## C12H18Cl4N2 [P-1]
HSE06 results
calculated electronic band gap: 4.9 eV

## AlAsS3 [C2/m]
r²SCAN+rVV10 results
remark: has imaginary modes; without LO-TO splitting
top zone-centre optical mode: 457 cm-1

## O7 S3 Si2 Y4 [I41/amd], electrons
HSE06 results
Seebeck coefficient (1e+18 cm⁻³ doping, 900 K): -644 uV/K
Seebeck coefficient (1e+19 cm⁻³ doping, 900 K): -446 uV/K
Seebeck coefficient (1e+20 cm⁻³ doping, 900 K): -247 uV/K
Seebeck coefficient (1e+21 cm⁻³ doping, 900 K): -49 uV/K

## Ba1 Ca2 Cu1 Mg1 [P4/mmm]
r2SCAN results
Cu-site Vzz: -4.88 ×10²¹ V/m²
EFG asymmetry (Cu): 0.00
magnitude of the Cu quadrupole coupling constant: 26.0 MHz
highest Cu NQR frequency: 13.0 MHz

## NaMgH3 [Pnma], electrons
r²SCAN with spin–orbit coupling results
Seebeck coefficient (1e+18 cm⁻³ doping, 900 K): -662 uV/K
Seebeck coefficient (1e+19 cm⁻³ doping, 900 K): -466 uV/K
Seebeck coefficient (1e+20 cm⁻³ doping, 900 K): -281 uV/K
Seebeck coefficient (1e+21 cm⁻³ doping, 900 K): -150 uV/K

## Bi2 O11 Sr6 [P1]
r2SCAN results
remark: signs depend on the cell's orientation
piezoelectric charge constant (d11): 0.0 pC/N
piezoelectric charge constant (d12): 0.0 pC/N
piezoelectric charge constant (d13): 0.0 pC/N
piezoelectric charge constant (d14): -1.8 pC/N
piezoelectric charge constant (d15): 0.0 pC/N
piezoelectric charge constant (d16): -2.4 pC/N

## Br2 Cl4 Cs2 Se1 [I4/mmm]
HSE06 results
elastic stiffness coefficient c13: 5.94 GPa
elastic stiffness coefficient c33: 13.23 GPa
elastic stiffness coefficient c44: 5.52 GPa
Hill-averaged Poisson ratio: 0.261
vL (polycrystal): 2.129 km/s
polycrystalline shear wave velocity: 1.211 km/s

## Ca2 Ge4 Ni3 Ru1 [P-4m2]
r2SCAN results
reflectivity at 450 nm: 44 %
reflectivity at 550 nm: 56 %
reflectivity at 633 nm: 60 %
reflectivity at 650 nm: 61 %

## 1T-zirconium disulphide, Zr interstitial (Zr(i))
HSE06 results
remark: further charges may be stable
(2+/1+) double donor level above the valence band: 1.63 eV
(2+/1+) double donor level below the conduction band: 0.08 eV
(1+/0) donor level above the valence band: 1.69 eV
(1+/0) donor level below the conduction band: 0.02 eV

## Ca4 Cu5 P6 [Cmcm]
r2SCAN results
mean atomic volume: 18 A^3/atom

## YbAs (ytterbium monoarsenide) [Fm-3m]
r2SCAN results
maximum local magnetic moment: 0.47 μ_B
Js: 0.00 T
abs((N_↑ − N_↓)/(N_↑ + N_↓)) at EF: 0.00 %
ferromagnetic stabilization energy relative to the lowest competing magnetic order: -21 meV per magnetic atom
expt.: ordered moment 0.82 μB (for Yb)

## Ba3 Pd1 Sr1 [Pm-3m]
r2SCAN results
absorption cross section per unit volume of a small sphere in water from 400 to 700 nm: 42 μm²/μm³
absorption cross section per unit volume of a small sphere in water from 700 to 1350 nm: 9.1 μm²/μm³

## wurtzite-derived Mg2SbN3
GW (G0W0 from r²SCAN) results
calculated minimum direct band gap: 3.08 eV
QP weight at the VBM: 0.76
quasiparticle weight at the conduction band minimum: 0.80
calculated band gap including spin-orbit coupling: 3.09 eV
calculated minimum direct band gap with spin-orbit coupling: 3.09 eV

## Bi3 Mn1 Rh1 [Cmmm]
r²SCAN+rVV10 results
shortest Mn–Rh distance: 2.67 Å
shortest Rh–Bi distance: 2.81 Å

## Al2 Hf6 Pt1 [P-62m]
MACE-MPA-0 (machine-learned potential) results
mean atomic volume: 20 A^3/atom

## monoclinic copper germanium sulphide
HSE06 results
calculated electronic band gap: 1.4 eV
expt.: band gap 1.65 eV (powder, 295 K, quantum-efficiency edge)